crystal; space group; case; functional; remark; work function [eV]; experiment
V4MoSb4; I4/m; (100) surface, ending in Sb over V; r²SCAN; -; 4.58; -
hexagonal Mn3Sn(10-10) surface; P63/mmc; 4.6 Å thick film; PBEsol+SOC; doubtful; 4.45; -
Sc4SbBi3; P2/c; (010) surface, 8.3 Å film; LDA; -; 4.29; -
tetragonal Zr2TaRh(110) surface; P4/mmm; 9.3 Å thick film; HSE; -; 4.13; -
tetragonal Ba3Nb5O15(110) surface; P4/mbm; -; r²SCAN; -; 2.40; -
φ-Mn3Al10(10-10) surface; -; 2 Al termination above 2 Al and Mn; r²SCAN; -; 4.52; -
monoclinic LiZn3Ga(102) surface; P21/m; -; r²SCAN; -; 4.00; -
Cu2MnAl Heusler alloy; Fm-3m; (111) surface, ending in Mn over Cu; r²SCAN; -; 3.52; -
tetragonal Bi2Cu2O2TeSe(102) surface; P4mm; O termination above Cu and Te; r²SCAN; -; 3.97; -
VTe2; P-3m1; (0001) surface; r2SCAN+rVV10; -; 5.21; VTe2 (P-3m1): work function = 4.7 eV (film, 1 layer, (001) face, 300 K, synchrotron photoemission)
rhombohedral HfRh4Al3(0001) surface; R-3m; Al termination above Rh, Al, Rh and Hf; r²SCAN; -; 4.74; -
cubic LaIn3(111) surface; Pm-3m; LaIn3 termination above LaIn3; r²SCAN; -; 3.63; -